First-principles data

* TlAc$_{4}$I$_{5}$ (space group #12): r²SCAN+rVV10 field gradient Vzz (Tl) 3.16 ×10²¹ V/m², field gradient's asymmetry (Tl) 0.37
* PbPuF$_{6}$ (space group #166): DFT-r2SCAN effective density of valence states at 300 K 3.5e+19 per cm³, distance to the next valence band of its spin 0.42 eV, distance to the valence top of the other spin 1.24 eV
* L12 Ni$_{3}$Fe: DFT-r2SCAN volume 10.8 Å³/atom; vs measured: volume 11.14 Å³/atom (diffraction)
* Cu$_{2}$ZrTe$_{2}$Se (space group #12): DFT-r2SCAN elastic constant (C11) 91.8 GPa, elastic constant (C12) 28.8 GPa, elastic constant (C13) 28.2 GPa, elastic constant (C22) 103 GPa, elastic constant (C23) 29.5 GPa, elastic constant (C33) 66.2 GPa
* HfWO5 (space group P-1): r²SCAN+rVV10 calculated least direct gap 2.42 eV
* PrNHCl (space group #186): DFT-r2SCAN electrons per atom (filled shells, Pr 5d) 1.4, band centre from the valence band top (filled shells, Pr 5d) -1.91 eV, electrons per atom (filled shells, N 2p) 4.2, band centre from the valence band top (filled shells, N 2p) -1.30 eV, electrons per atom (filled shells, H 1s) 0.3, band centre from the valence band top (filled shells, H 1s) -3.77 eV
* Li$_{2}$TaNbO$_{6}$ (space group #146): DFT-r2SCAN rms displacement at 298 K (Li, c) 0.134 Å, rms displacement at 298 K (Li, perpendicular to c) 0.113 Å, rms displacement at 298 K (Ta, c) 0.056 Å, rms displacement at 298 K (Ta, perpendicular to c) 0.060 Å, rms displacement at 298 K (Nb, c) 0.058 Å, rms displacement at 298 K (Nb, perpendicular to c) 0.061 Å
* YCo$_{2}$Al$_{2}$ (space group #139): PBEsol+DMFT largest lasting moment of a d shell in the paramagnet 0.199 μB, largest instantaneous moment of a d shell 1.408 μB, mass enhancement of the quasiparticles 1.318
* Cu4Zn3 (space group I4/mmm), neutral Cu-on-Zn antisite (next to 10 Cu and 4 Zn), 35-atom cell, Zn-rich: DFT-PBEsol defect formation energy 0.43 eV
* C17H14N2O (space group P-1): r²SCAN+rVV10 shifted to the HSE06 gap refractive index at long wavelengths 1.82, electronic permittivity 3.32, refractive index at 589 nm 1.89, birefringence at long wavelengths 0.434, birefringence at 589 nm 0.503, Abbe number 17
* Mn$_{5}$Co$_{6}$Si (space group #71), +1.5% equibiaxial strain in (001): PBEsol+DMFT largest lasting moment of a d shell in the paramagnet 3.286 μB, largest instantaneous moment of a d shell 3.501 μB
* gamma-MnO(OH) (space group P21/c): r²SCAN+U mean Bader basin volume (Mn) 8.1 Å³, mean Bader basin volume (O) 12.4 Å³, mean Bader basin volume (H) 1.3 Å³